DFT results

Calculations on Nb12PtSn3 (Pmmm, No. 47) with r2SCAN yield an avg. Bader vol. (Nb) of 16.9 Å3, an avg. Bader vol. (Pt) of 23.4 Å3 and an avg. Bader vol. (Sn) of 22.2 Å3.
With PBEsol, we obtain for Cd8S5Te3 (P3m1, No. 156) a volume of 28.0 Å³/atom.
Calculations on Ge2Sb2Se5 (P-3m1, No. 164) with HSE06 + spin-orbit coupling yield an intrinsic electrical conductivity divided by the relaxation time at room temperature of 5.2 ×10¹⁸ per Ω m s, an intrinsic electrical conductivity divided by the relaxation time at 600 K of 10 ×10¹⁸ per Ω m s and an intrinsic electrical conductivity divided by the relaxation time at 900 K of 15 ×10¹⁸ per Ω m s.
With r2SCAN, we obtain for BaCo2Ge2(101) (I4/mmm, No. 139) (top layer Ge, then Co) an out-of-plane displacement of outer germanium atoms (positive away from the slab centre) of 0.12 Å.
With r2SCAN + spin-orbit coupling, we obtain for mobile electrons in HgCrO4 (Cmcm, No. 63) a Seebeck coefficient at 900 K and a carrier concentration of 1e+18 cm⁻³ of -748 uV/K, a Seebeck coefficient at 900 K and a carrier concentration of 1e+19 cm⁻³ of -550 uV/K, a Seebeck coefficient at 900 K and a carrier concentration of 1e+20 cm⁻³ of -353 uV/K and a Seebeck coefficient at 900 K and a carrier concentration of 1e+21 cm⁻³ of -172 uV/K.
With r2SCAN, we obtain for LiScAs2O7 (C2, No. 5) an electron effective mass of 0.62 m0.
Calculations on Cmcm ZrSi(001) on C2/m HgCdO2(100) with r2SCAN+rVV10 (remark: this method failed a lab check: work of separation) yield a work of separation W_sep of 2.82 J/m2.
With r2SCAN, we obtain for RuCuGa2 (P4/mmm, No. 123) a principal component of the electric field gradient at the ruthenium site of -0.89 ×10²¹ V/m², a ηQ(Ru) of 0.00, an unsigned quadrupole coupling constant (QCC) of Ru of 9.86 MHz, a highest Ru NQR frequency of 2.96 MHz, a principal component of the electric field gradient at the copper site of -3.78 ×10²¹ V/m² and a ηQ(Cu) of 0.00.
With r2SCAN, we obtain for Sc4Al3Si (Pmm2) an avg. Bader vol. (Sc) of 13.1 Å3, an avg. Bader vol. (Al) of 26.4 Å3 and an avg. Bader vol. (Si) of 31.9 Å3.
Calculations on RuRhAl2 (P4/mmm, No. 123) with PBEsol yield a K0 of 218 GPa.
With HSE06, we obtain for Mg(BF4)2 (P-3m1, No. 164) a computed band gap of 10.89 eV.
Calculations on Hf3Zr3Ru4Ir2 (Pmma) (2 + 2 superlattice) with HSE06 yield a computed band gap of 0.00 eV.
With r2SCAN with HSE06 band edges, we obtain for Mg on Cu's site in Cu2Ga2TeS3 (C2) (in the growth that favours it most) (remark: further charges may be stable) a formation energy for EF in the middle of the band gap of 0.66 eV.
Experimentally, Fe5SiB2 (I4/mcm) has a band gap of 0 eV (metallic, no gap). With HSE06, we obtain for Fe5SiB2 (I4/mcm) a computed band gap of 0.00 eV.
With HSE06, we obtain for RbIn4I5 (I4/m, No. 87) (+2.25% biaxial (001) strain at constant perpendicular cell length) a mean nearest-neighbor separation of 3.499 Å, a shortest Rb nearest-neighbour distance of 3.562 Å and a maximum distance from Rb to its first-shell neighbors of 3.769 Å.
With BEEF-vdW, we obtain for NbS2 (R-3m, No. 166) (under 1.5 GPa) a lowest zone-centre optic mode frequency (negative when imaginary) of 212.4 1/cm.
Calculations on the point defect W_i in monoclinic ZrO2 with HSE06 (remark: further charges may be stable) yield a charge-state transition level (+6/+5) referenced to the VBM of 1.02 eV, a charge-state transition level (+6/+5) under the CBM of 4.23 eV, a charge-state transition level (+5/+4) referenced to the VBM of 2.03 eV, a charge-state transition level (+5/+4) under the CBM of 3.23 eV, a charge-state transition level (+4/+3) referenced to the VBM of 2.52 eV and a charge-state transition level (+4/+3) under the CBM of 2.74 eV.
With r2SCAN+U+rVV10, we obtain for FeSnSe2O6 (P-1, No. 2) a calculated density of 5.07 g cm⁻³ and an energy relative to competing phases of 75 meV atom⁻¹.
Calculations on Ga in dilute solid solution in CaGe3 (Cmcm, No. 63) with r2SCAN yield a Ga solution energy E_sol of -0.07 eV, a Ga solution enthalpy at saturation of 0.16 eV, a Ga-induced volume change per dopant atom of 2.2 Å3 and an enthalpy of solution at saturation relative to that from the pure element of 0.22 eV.
With r2SCAN+U, we obtain for YBi3Cr4O12 (Pm, No. 6) a single-crystal elastic constant C46 of -0.2 GPa.
With r2SCAN + spin-orbit coupling, we obtain for mobile electrons in K2PtBr4 (P4/mmm, No. 123) a Seebeck coefficient at 600 K and a carrier concentration of 1e+18 cm⁻³ of -604 uV/K, a Seebeck coefficient at 600 K and a carrier concentration of 1e+19 cm⁻³ of -407 uV/K, a Seebeck coefficient at 600 K and a carrier concentration of 1e+20 cm⁻³ of -218 uV/K and a Seebeck coefficient at 600 K and a carrier concentration of 1e+21 cm⁻³ of -68 uV/K.
Calculations on SrCdYTaO6 (F-43m, No. 216) (keeping the SrMgYTaO6 lattice) with PBEsol (remark: doubtful: two programs disagree under PBEsol) yield an electron effective mass of 0.67 m0.
Calculations on Sn substituting for Sb (site 2 of 4) in Bi2Sb4Te9 (P3m1) (1 in 12) with optB86b-vdW yield a computed largest energy gap near the Fermi level of 0.203 eV and a computed energy of the lowest unoccupied state relative to the highest occupied state of 0.000 eV.
With r2SCAN, we obtain for MoCo2Pt (I-4m2) a volume of 13.1 Å³/atom.